Simulation summary

DFT-HSE06 gives the complex formed by a Mg atom occupying an In lattice site and a Cd atom occupying an In lattice site in zinc-blende indium phosphide a binding energy (positive = bound) for EF at midgap of -0.30 eV and a binding energy (positive = bound) for EF at the CBM of -0.30 eV. DFT-HSE06 predicts that AgBiS in P1 (at 4 GPa) has a mean atomic volume of 24.0 Å³/atom. mBEEF gives Au5Pt in Cmmm a mean atomic volume of 16.5 Å³/atom. DFT-PBEsol gives GeIrSiTi in P4mm a mean atomic volume of 14.2 Å³/atom. MACE-MPA-0 (machine-learned potential) predicts that FeMn4 in I4/m (at 6 GPa) has a mean atomic volume of 10.6 Å³/atom. DFT-r2SCAN predicts that CaGe2Ru2 in I4/mmm has an Im ε_inter at ħω = 0.5 eV of 40, an Im ε_inter at ħω = 0.75 eV of 35, an Im ε_inter at ħω = 1 eV of 32, an Im ε_inter at ħω = 1.25 eV of 19, an Im ε_inter at ħω = 1.5 eV of 16 and an Im ε_inter at ħω = 2 eV of 15. r²SCAN+rVV10 gives Ca3In2Bi4 in Pnnm a barycentre of the filled part of the Bi 6p band referenced to the Fermi energy of -2.26 eV. a hybrid's calculation of manganese's light (HSE06 ΔSCF on r²SCAN+U's structure, scaled to measurement) predicts that KMg4O12P3 in Pnnm has a luminescence energy of divalent manganese of 2.007 eV. DFT-r2SCAN predicts that Y3Zn in P4/mmm has an E_above_hull of 51 meV atom⁻¹, a cohesive energy of 3.61 eV per atom and a D_calc of 4.88 g/cm^3. DFT-r2SCAN predicts that amorphous Zr-Co alloy (27 at.% Co, balance Zr) (remark: a learned potential made the glass) has a material density of 7.02 g/cm^3. DFT-r2SCAN gives CuS4Sc6 in Cmcm a minimum scandium–sulfur bond distance d_min of 2.55 Å and a minimum copper–scandium bond distance d_min of 2.70 Å. r²SCAN+U+rVV10 gives BrCrO3Sr2 in P4/nmm (at 300 K) a lattice heat conductivity of 4.3 W/mK, a kL (no isotope scattering) of 4.3 W/mK, a lattice thermal conductivity at a grain size of 100 nm of 3.1 W/mK, a phonon thermal diffusivity of 2.0 mm²/s, a CV of 2.14 MJ/(m³ K) and an anharmonic linewidth/frequency (heat-capacity-weighted, %) of 2.2. r²SCAN+SOC gives holes in the valence band of Ge3Mg2O8 in C2/m a S (300 K, doping 1e+18 cm⁻³) of 787 μV/K, a S (300 K, doping 1e+19 cm⁻³) of 589 μV/K, a S (300 K, doping 1e+20 cm⁻³) of 391 μV/K and a S (300 K, doping 1e+21 cm⁻³) of 198 μV/K. DFT-r2SCAN gives E-type gadolinium pyrosilicate in Pnma a root-mean-square displacement of oxygen atoms along a at 298 K of 0.088 Å, a root-mean-square displacement of oxygen atoms along b at 298 K of 0.086 Å and a 298 K rms displacement ⟨u_c²⟩^(1/2) of oxygen atoms of 0.087 Å. DFT-PBEsol gives BaPdCdGa in R3m (+2% uniaxial strain along [0001]) (remark: without LO-TO splitting) a highest Γ-point phonon frequency of 178 cm⁻¹. HSE06+SOC gives a ZnS0.375Se0.625/In0.0625Al0.9375As heterostructure, pseudomorphic on GaAs(110) (remark: this method failed a lab check: barrier for electrons) a conduction band offset of In0.0625Al0.9375As with respect to ZnS0.375Se0.625 of 0.233 eV.